Simulation summary

As measured, unstrained NiSi3P4 (I-42m) has a volume of 17.22 Å³/atom (diffraction). We ran LDA on NiSi3P4 in I-42m (-3% biaxial strain in the (001) plane) and found that its volume is 16.3 Å³/atom. We ran r2SCAN+rVV10 on BaPd2Bi2 in P21/m and found that its volume is 26.0 Å³/atom. When CdHgSe2 in P-4m2 is calculated with PET-OMAD-S (machine-learned potential), the volume is 28.5 Å³/atom. When MgOs3B4 (Cmcm) is measured, the volume is 10.53 Å³/atom (diffraction). When MgOs3B4 in Cmcm is calculated with r²SCAN, the volume is 10.5 Å³/atom. When BaCuTeF in P4/nmm is calculated with r2SCAN+rVV10, the volume is 22.5 Å³/atom. We ran r²SCAN on Ta2Ru4BeAs in P4/mmm and found that its volume is 14.2 Å³/atom. When Rb2MgBr4 in I4/mmm is calculated with r2SCAN+rVV10, the volume is 33.4 Å³/atom. When Pt2SnSb in P-6m2 is calculated with r²SCAN, the volume is 20.5 Å³/atom. We ran PBEsol on CrW3 in Fm-3m and found that its volume is 14.7 Å³/atom. We ran r²SCAN on Ca2Ti5O12 in P-1 and found that its volume is 11.0 Å³/atom. In the lab, InCl (P213) shows a volume of 29.56 Å³/atom (diffraction). When InCl (indium(I) chloride) in P63/mmc is calculated with r2SCAN+rVV10, the volume is 38.8 Å³/atom. In experiments on LiZnN (F-43m), the volume is 9.67 Å³/atom (diffraction). When Nowotny–Juza lithium zinc nitride is calculated with r2SCAN+D3(BJ), the volume is 9.5 Å³/atom. When Heusler Ru2TaGa in Fm-3m is calculated with PBEsol, the volume is 14.4 Å³/atom. We ran PBE+D3(BJ) on wurtzite MgSe in P63mc and found that its volume is 26.4 Å³/atom. Measurements on unstrained InP (F-43m) find a volume of 25.03 Å³/atom (diffraction). We ran CHGNet 0.3.0 (machine-learned potential) on zinc-blende indium phosphide in F-43m (+1.5% uniaxial strain along [001]) and found that its volume is 26.5 Å³/atom. We ran LDA on chalcopyrite CuGaTe2 in I-42d and found that its volume is 25.8 Å³/atom. When Cs2Al5F17 in Cmmm is calculated with r2SCAN+rVV10, the volume is 13.5 Å³/atom. When rock-salt SrTe in Fm-3m is calculated with PBE, the volume is 38.2 Å³/atom. We ran PBEsol on Zr6TcAs2 in P-62m and found that its volume is 19.3 Å³/atom. We ran r2SCANh on KYMgCl6 in P312 and found that its volume is 29.8 Å³/atom. When PtAl2 (Fm-3m) is measured, the volume is 17.20 Å³/atom (diffraction). When fluorite-type platinum dialuminide in Fm-3m is calculated with MEAM (force field), the volume is 17.6 Å³/atom. Measurements on NiAs (P63/mmc) find a volume of 14.07 Å³/atom (diffraction). When nickeline (NiAs) in P63/mmc is calculated with PBEsol, the volume is 13.9 Å³/atom. When CaNbSe2 in P-1 is calculated with r2SCAN+rVV10, the volume is 21.1 Å³/atom. We ran r²SCAN on Ba2MgWS6 in Fm-3m and found that its volume is 23.2 Å³/atom.